Crystal	Space group	System	Method	Mean linear thermal expansion coefficient at 300 K [10⁻⁶/K]	Mean Grüneisen parameter at 300 K	Heat capacity at constant pressure at 300 K [J/(mol K)]	Entropy at 298.15 K [J/(mol K)]	measured
cubic BeTe	#216	-	PBEsol	7.336	0.861	41.30	52.70	linear thermal expansion coefficient 7.66 10⁻⁶/K (zinc blende, 300 K)
cubic AsIn	#216	-	PBEsol	4.826	0.581	47.68	78.42	linear thermal expansion coefficient 4.7 10⁻⁶/K (300 K), Grüneisen parameter 0.57 (high-temperature value, thermal expansion), heat capacity 47.8 J/(mol K) (single crystal, 298 K), standard entropy 75.7 J/(mol K) (single crystal, 298 K)
cubic As3PSc4	#221	-	PET-OMAD-S (machine-learned potential)	9.649	1.354	186.08	227.20	-
rock-salt BaO	#225	-	PBEsol	15.11	1.875	48.32	73.70	linear thermal expansion coefficient 17.8 10⁻⁶/K (mean), Grüneisen parameter 1.56, heat capacity 47.4 J/(mol K) (298.15 K), standard entropy 70.4 J/(mol K) (298 K)
tetragonal Al2AsP	#115	-	LDA	3.363	0.500	85.24	96.28	-
CsCl-type AlNi	-	-	PBEsol	11.79	1.921	45.90	51.40	linear thermal expansion coefficient 15.1 10⁻⁶/K (B2 (CsCl type)), heat capacity 45.9 J/(mol K) (300 K), standard entropy 12.93 cal/(mol K) (CsCl type, 298 K)
Ta	Im-3m	at 4 GPa	PBEsol	6.252	1.747	25.34	40.36	Ta (Im-3m) at ambient pressure: Grüneisen parameter 1.64 (300 K, thermodynamic value), heat capacity 25 J/(mol K) (293 K, listed as c_v), standard entropy 41.5 J/(mol K) (298.15 K, evaluated compilation); Ta (bcc, Im-3m) at ambient pressure: linear thermal expansion coefficient 6.48 10⁻⁶/K (293 K)
antifluorite K2Te	-	-	PBEsol	27.68	1.292	75.96	144.60	-
cubic GaIn3P4	#215	-	PET-OMAD-S (machine-learned potential)	4.260	0.554	180.40	249.92	-
tetragonal Mg4PbSi	#123	-	PBEsol	16.45	1.447	142.26	191.88	-
ilmenite-type MgO3Sn	-	-	PET-OMAD-S (machine-learned potential)	7.711	1.212	95.90	84.70	-
cubic AgIr3	#221	-	PET-OMAD-S (machine-learned potential)	9.421	2.822	98.64	157.64	-
cubic Ag	#225	-	PET-OMAD-S (machine-learned potential)	17.15	2.386	25.14	40.63	linear thermal expansion coefficient 20 10⁻⁶/K (273 to 373 K), Grüneisen parameter 2.4 (fcc, 298 K, from expansion, compressibility and heat capacity), heat capacity 25.2 J/(mol K) (298 K), standard entropy 10.2 cal/(mol K) (298 K, heat capacity integration)
Ta3Au	Fm-3m	-	PBE	7.943	2.047	101.08	169.96	-
cubic Hf3Ni4Sn4Zr	#215	-	PBEsol	7.943	1.562	285.4	390.0	-
tetragonal Ba2SSe	#123	-	LDA	12.38	1.421	98.48	167.80	-